Calculated properties

Crystal, Symmetry, Functional, Result, lab value
tetragonal CALYO, I4mm, DFT (r2SCAN), enthalpy of formation -3.50 eV per atom, -
post-aragonite strontium carbonate, -, MS-PBEl, average volume per atom 12.4 Å³/atom, SrCO3 (Pnma): volume = 12.95 Å³/atom (diffraction)
MnIBr4, C2/c, r²SCAN+U+rVV10, on-site magnetic moment m_Mn 4.32 μB; on-site magnetic moment m_I -0.19 μB, -
Ni3Sn-type LaAl3, P63/mmc, DFT (r2SCAN), stiffness matrix element C11 96.6 GPa; stiffness matrix element C12 49.3 GPa; stiffness matrix element C13 36.4 GPa; stiffness matrix element C33 156 GPa; stiffness matrix element C44 65.9 GPa, -